| Compound | Space group | Case | experiment | Functional | Remark | Result |
|---|---|---|---|---|---|---|
| Mn2Co4InSb | P4/mmm | double counting: fixed, kelvin: 1200 | - | PBEsol+DMFT at 1200 K with a fixed double counting | - | magnetic-ion character at the poorer band edge in DMFT, set to 0 if gapless or if a wide band determines the gap 0.0 % |
| Cu2RhPt | I4/mmm | - | - | DFT-PBE | - | average DOS within approximately ±0.2 eV of the Fermi level 1.533 states/eV per atom; average band velocity magnitude at EF 2.419 10⁵ m/s |
| Sb2S6O21 | P-1 | - | - | r2SCAN+rVV10, an upper bound | - | polar well depth 0.0 meV atom⁻¹; polarisation switching energy barrier Eb 0.0 meV atom⁻¹ |
| KGdPdO3 | C2/m | - | - | DFT-r2SCAN | - | heat of formation -2.17 eV per atom |
| CsPaF6 | P-31c | - | - | r2SCAN+rVV10 | - | theoretical band gap Eg 4.94 eV |
| K2Os3O8 | C2/m | - | - | DFT-r2SCAN | - | max. atomic moment 0.66 μ_B; magnetisation μ0M 0.00 T |
| Sr2Co2O5 | Amm2 | - | Sr2Co2O5 (Ima2): volume 13.36 Å³/atom (diffraction) | r2SCAN+U | - | cell volume per atom 13.4 Å3/atom |
| KAs2O3I | R3m | - | - | r2SCAN+rVV10 | - | cell volume per atom 21.6 Å3/atom |
| FeB-type manganese monoboride | Pnma | - | saturation moment per atom 0.96 μB | DFT (LDA) | - | magnetic moment per atom 0.96 Bohr magnetons per atom |
| wurtzite CdTe | P63mc | - | CdTe (F-43m): volume 34.01 Å³/atom (diffraction) | r2SCAN+D3(BJ) | - | cell volume per atom 34.3 Å3/atom |
| CsAuBrCl2 | I4/mmm | - | - | r2SCAN+rVV10 | - | heat of formation -1.21 eV per atom |
| Ti2Ta4Al2C5 | R-3m | - | - | DFT-r2SCAN | - | magnetic moment per atom 0.00 Bohr magnetons per atom |
| alpha-germanium monotelluride | R3m | - | a = 4.17, c = 10.71 Å (rhombohedral), density 6.17 g/cm³ (single crystal, 298 K) | DFT-PBEsol | - | unit cell dimension a 4.160 angstrom; lattice parameter c 10.47 angstrom; ρ 6.357 g/cm3; average nearest-neighbor distance 2.830 angstrom; shortest Ge–X distance (X in the first shell) 2.830 angstrom; maximum first-shell Ge–neighbour separation r_max 3.122 angstrom |
| SbAs2 | P-3m1 | - | - | DFT-r2SCAN | - | G 22.3 GPa; Young's modulus of elasticity 54.9 GPa |
| BaGaSnH | P3m1 | cell parameters taken from SrGaSnH | - | MACE-MPA-0 (machine-learned potential) | without LO-TO splitting | highest Γ-point phonon frequency 1144 cm^-1 |
| Re (rhenium) | Fm-3m | - | Re (P63/mmc): shear modulus 174 GPa, Young's modulus 463 GPa; Re (hcp, P63/mmc): Poisson's ratio 0.26 | PET-OMAD-S (machine-learned potential) | - | Voigt–Reuss–Hill shear modulus 146.7 GPa; Hill Young's modulus EH 388.5 GPa; c11 532.2 GPa; c12 285.4 GPa; c44 164.7 GPa; Poisson's ratio νH in the Hill approximation 0.324 |